Compound & Space group & System & Functional & Remark & Result & experiment \\
\hline
cubic Mn$_2$Cm$_2$O$_7$ & No. 227 & - & r²SCAN+U & - & electron occupation of the 2p subshell per oxygen atom 4.9; occupied O 2p band center relative to the Fermi level -3.77 eV & - \\
orthorhombic Bi1 In1 O4 & No. 65 & - & hybrid DFT (HSE06) & - & average electron effective mass 0.16 m_e & - \\
cubic Lu1 N8 Ti7 & No. 225 & - & DFT (r2SCAN) & - & formation enthalpy -1.90 eV/atom & - \\
monoclinic Au1 Ca1 Si2 & No. 11 & - & DFT (r2SCAN) & - & elastic stiffness constant C$_{11}$ 141 GPa; elastic stiffness constant C$_{12}$ 53.0 GPa; elastic stiffness constant C$_{13}$ 43.4 GPa; elastic stiffness constant C$_{22}$ 165 GPa; elastic stiffness constant C$_{23}$ 63.8 GPa; elastic stiffness constant C$_{33}$ 174 GPa & - \\
monoclinic Ag2 Hg1 S2 Se2 Sn1 & No. 5 & - & r²SCAN + spin-orbit coupling & - & spin splitting of the valence band 35 meV; α (VB spin splitting) 1.5 eV Å; conduction band spin-splitting energy 3 meV; conduction band spin splitting parameter α$_c$ 0.49 eV Å & - \\
h-BN & - & complex of interstitial H and a vacancy on the N sublattice & DFT (r2SCAN) & - & pair binding energy for V$_{\mathrm{N}}$[+] + H$_{\mathrm{i}}$[+] → (V$_{\mathrm{N}}$-H$_{\mathrm{i}}$)[2+] (positive if bound) -0.01 eV; pair binding energy for V$_{\mathrm{N}}$[+] + H$_{\mathrm{i}}$[-] → (V$_{\mathrm{N}}$-H$_{\mathrm{i}}$)[0] (positive if bound) 3.25 eV; pair binding energy for V$_{\mathrm{N}}$[0] + H$_{\mathrm{i}}$[-] → (V$_{\mathrm{N}}$-H$_{\mathrm{i}}$)[-] (positive if bound) 1.69 eV & - \\
monoclinic Mn1 S2 Sc2 Se2 & No. 8 & - & DFT (r2SCAN) & - & net magnetization 0.00 μB/atom & - \\
orthorhombic B2 Co1 Pd1 & No. 26 & superlattice, 1/1 stacking & hybrid DFT (HSE06) & - & volume per atom 9.0 Å³/atom & - \\
stannite Cu$_2$ZnGeSe$_4$ & No. 121 & - & r²SCAN+rVV10 & - & calculated band-gap energy 0.11 eV & Cu2ZnGeSe4 (I-4): band gap = 1.38 eV (powder, diffuse reflectance) \\
RbVO2(SO4)·3H2O & P21 & holes & HSE06 + spin-orbit coupling & The holes are so heavy that they may hop rather than move in bands, which the calculation assumes & maximum power factor per unit relaxation time (PF/τ) at 300 K 2.8 ×10¹⁰ W/(m K² s); maximum power factor per unit relaxation time (PF/τ) at 600 K 2.8 ×10¹⁰ W/(m K² s); maximum power factor per unit relaxation time (PF/τ) at 900 K 2.7 ×10¹⁰ W/(m K² s) & - \\
CoAsS & Pmn21 & - & DFT (r2SCAN) & - & ⟨q$_{Bader}$⟩(Co) 0.43 e; ⟨q$_{Bader}$⟩(As) 0.19 e; ⟨q$_{Bader}$⟩(S) -0.62 e & - \\
orthorhombic F1 O2 Pd1 & No. 20 & +1.5% (010) biaxial strain & OFR2 & - & electronic density of states near the Fermi level (within about 0.2 eV) 0.492 states/eV per atom & - \\
monoclinic K6 O7 Ti2 & No. 14 & - & DFT (r2SCAN) & - & effective mass of holes in the b direction 14 m_e; hole effective mass along c 16 m_e & - \\
tetragonal Th$_4$CmO$_{10}$ & No. 139 & - & DFT (r2SCAN) & - & abs(m$_s$) on Cm (SOC) 5.68 Bohr magnetons & - \\
non-crystalline 87.6ZnO–6.7Ga$_2$O$_3$–5.6Al$_2$O$_3$ (mol%) & - & - & r²SCAN+rVV10 & a learned potential made the glass & harmonic specific heat at 100 K 0.239 kJ/(kg K); harmonic specific heat at 150 K 0.339 kJ/(kg K); harmonic specific heat at 200 K 0.416 kJ/(kg K); harmonic specific heat at 250 K 0.472 kJ/(kg K); harmonic specific heat at 300 K 0.513 kJ/(kg K); harmonic specific heat at 400 K 0.565 kJ/(kg K) & - \\
tetragonal Fe1 In5 Ti1 & No. 123 & - & DFT (r2SCAN) & - & d ln M/d ln V 6.90; bulk modulus −V(∂P/∂V) 67.4 GPa & - \\